Simulation summary

HSE06 predicts that Pb6S2SeTe3 (space group Pmmm, no. 47) (biaxially strained by +1.5% in the (001) plane, cell otherwise fixed) has a calculated minimum direct band gap of 0.512 eV, a total energy per atom referenced to zero strain of 4.685 meV atom⁻¹ and a ⟨σ∥⟩ (tension positive) of 1.546 GPa.
r²SCAN+U gives Tl3Ni2CoF9 (space group P-3m1) a ΔE to next VB (same spin) of 0.00 eV.
PET-OMAD-S (machine-learned potential) predicts that As2B3GaSb2 (space group Cm, no. 8) (uniaxial strain ε = +1% along [010]) has a lowest ω_opt(Γ) (< 0 if imaginary) of 68.30 cm^-1.
r2SCAN gives Cr2IrNi (space group P4/mmm, no. 123) a number of 3d electrons per chromium atom in filled states of 5.0, a normalized first moment of the occupied Cr 3d projected density of states about EF of -2.10 eV, a number of 3d electrons per nickel atom in filled states of 8.7, a normalized first moment of the occupied Ni 3d projected density of states about EF of -2.12 eV, a number of 5d electrons per iridium atom in filled states of 8.0 and a normalized first moment of the occupied Ir 5d projected density of states about EF of -3.33 eV.
r2SCAN gives BrCl4Na5 (space group R-3m, no. 166) a mean atomic volume of 23 Å3/atom.
HSE06 gives Li2MnO4Si (space group Pc, no. 7) a mean atomic volume of 11 Å3/atom. As measured, Li2MnO4Si (Pmn21) has a volume of 10.52 Å³/atom (295 K, diffraction).
r²SCAN+rVV10 predicts that La2PS (space group R-3m, no. 166) has an ε2^inter(3 eV) of 5.4 and an ε2^inter(5 eV) of 7.1.
r2SCAN predicts that PPd3Pt (space group C2/m, no. 12) has a formation enthalpy of -0.4 eV per atom.
r²SCAN+rVV10 gives Cl10CoGd6 (space group P-1, no. 2) an elastic stiffness constant C11 of 57.5 GPa, an elastic stiffness constant C12 of 8.4 GPa, an elastic stiffness constant C13 of 13.4 GPa, an elastic stiffness constant C22 of 58.1 GPa, an elastic stiffness constant C23 of 7.5 GPa and an elastic stiffness constant C33 of 49.2 GPa.
r2SCAN gives Sc4PdAgGa2 (space group R-3m) a R(450 nm) of 38 %, a R(550 nm) of 42 %, a R(633 nm) of 42 % and a R(650 nm) of 42 %.
r²SCAN with HSE06 band edges gives an yttrium-on-germanium antisite in pyrochlore Ge2O7Y2 (remark: further charges may be stable) a charge-state transition level (0/−) referenced to the VBM of 1.28 eV and a charge-state transition level (0/−) under the CBM of 3.91 eV.
r²SCAN+U predicts that Ag2Cu4F9 (space group P-1, no. 2) has a mean atomic volume of 13 Å3/atom.
r2SCAN predicts that NbRhZn2 (space group Pmmn) has a zinc electric field gradient (Vzz) of 3.37 ×10²¹ V/m², a zinc electric field gradient (EFG) asymmetry parameter of 0.75, a Zn quadrupolar coupling magnitude of 9.93 MHz and a highest-frequency Zn NQR line of 2.74 MHz.
r²SCAN+rVV10 predicts that C24H20BRb (space group I-42m, no. 121) has a Rb-projected mean phonon frequency of 85 cm^-1, a B-projected mean phonon frequency of 830 cm^-1, a C-projected mean phonon frequency of 831 cm^-1 and a H-projected mean phonon frequency of 1650 cm^-1.
r²SCAN+SOC gives GaMg2N4V (space group Pmn21, no. 31) a VB spin splitting of 0.00 meV and a spin splitting of the conduction band of 0.00 meV.
r²SCAN+rVV10 with HSE06 band edges gives a missing sulfur atom in BaS3 (space group P21212, no. 18) (4c position, (x, y, z) = (0.19, 0.21, 0.59)) (remark: The perfect crystal gains by a distortion that a defect or a carrier set off in another calculation, so it is probably unstable at 0 K, and these numbers are for the undistorted form) a 0–0 transition energy for hole capture starting from charge state -2 of 1.20 eV, a relaxation energy for hole capture in charge state -2 of 0.46 eV, an avg. phonon energy (h⁺ capture at q = -2) of 25 meV, a classical barrier ΔEb for non-radiative hole capture in the -2 charge state of 0.29 eV, a free-to-bound emission peak (radiative hole capture, initial q = -2) of 0.73 eV and a photoluminescence linewidth at 300 K for recombination of a valence-band hole with the defect in charge state -2 of 0.38 eV.
r²SCAN and HSE06 gives BaAlRuO6 (space group P312) a band center of the strongest IR absorption of 513 cm^-1, an IIR of the strongest band of 2519 km/mol, a total integrated IR intensity of 7078 km/mol and a highest LO frequency of the IR-active modes of 748 cm^-1.
r2SCAN predicts that Sc2NiPt (space group P4/mmm) has a bulk modulus B0 of 134 GPa.
HSE06+SOC predicts that n-type carriers in Cl2HgO2Pb2 (space group C2/m, no. 12) has a (S²σ/τ)_max at T = 300 K subject to abs(S) ≥ 100 μV/K of 3.6 ×10¹⁰ W/(m K² s).
r2SCAN predicts that Pd3Te4 (space group C2/m, no. 12) has a mean atomic volume of 24 Å3/atom.
PET-OMat-S (machine-learned potential) gives Re substituting for Sn in NiAs-type SnCu (space group P63/mmc) (1 in 16) an energy of substitution of 3.4 eV.
r²SCAN+rVV10 with HSE06 band edges gives a missing lithium atom in AlH8LiN4 (space group P21/c, no. 14) (remark: further charges may be stable) a number of singly occupied orbitals in the 0 charge state of 1 and a number of singly occupied orbitals in the -1 charge state of 0.00.
HSE06+SOC gives electrons in Ba2PdTiO6 (space group Fm-3m) a thermoelectric power at 300 K and a carrier density of 1e+18 cm⁻³ of -619 μV K⁻¹, a thermoelectric power at 300 K and a carrier density of 1e+19 cm⁻³ of -421 μV K⁻¹, a thermoelectric power at 300 K and a carrier density of 1e+20 cm⁻³ of -223 μV K⁻¹ and a thermoelectric power at 300 K and a carrier density of 1e+21 cm⁻³ of -49 μV K⁻¹.
r²SCAN+rVV10 gives a random alloy of In0.489Al0.511As (space group F-43m) a mean atomic volume of 25 Å3/atom.